| compound | symmetry | system | theory | calculated band gap [eV] | experimental value |
|---|---|---|---|---|---|
| KTlGeS3 | C2/m | - | HSE06 hybrid DFT | 2.4 | - |
| SrTiO3 | Amm2 | - | HSE06 hybrid DFT | 3.4 | SrTiO3 (perovskite): band gap 3.2 eV (approximate value) |
| Cs2Cu3CrF12 (cesium copper chromium fluoride) | R-3m | - | r²SCAN+U | 0.0 | - |
| MgB | R-3m | - | rev-vdW-DF2 | 0.0 | - |
| CSe2 (carbon diselenide) | P42/mnm | - | HSE06+D3 | 3.3 | - |
| intermetallic MnFe5Ni2 | I4/mmm | - | DFT (PBEsol) | 0.0 | - |
| BaAl2Te4 | I4/m | - | HSE06 hybrid DFT | 2.4 | - |
| Be2GeSiSb4 | I-4 | - | HSE06 hybrid DFT | 0.5 | - |
| YRu2GeSi | I4mm | +3% biaxial strain in the (001) plane | r2SCAN meta-GGA | 0.0 | - |
| Ca2MnPd3As4 (calcium manganese palladium arsenide) | P-4m2 | - | HSE06 hybrid DFT | 0.0 | - |
| kagome-staircase nickel orthovanadate | - | - | r²SCAN0 | 5.3 | band gap 2.35 eV (Kagome staircase, commensurate antiferromagnetic state, single crystal, 1.6 K, optical absorption) |
| LiBiInO4 | Imma | - | HSE06 hybrid DFT | 0.0 | - |
| NaLuPo2 | R-3m | uniaxial strain ∥ [11-20]: +2.4% | HSE06 hybrid DFT | 1.7 | - |
| intermetallic Y4AgAl3 | Pmmm | - | HSE06 hybrid DFT | 0.0 | - |
| Cu2GaBS4 | I-4 | - | LC-ωPBE | 7.8 | - |
| Na2Pd3O4 | Immm | -2% uniaxial strain along [001] | DD-RSH-CAM | 2.8 | - |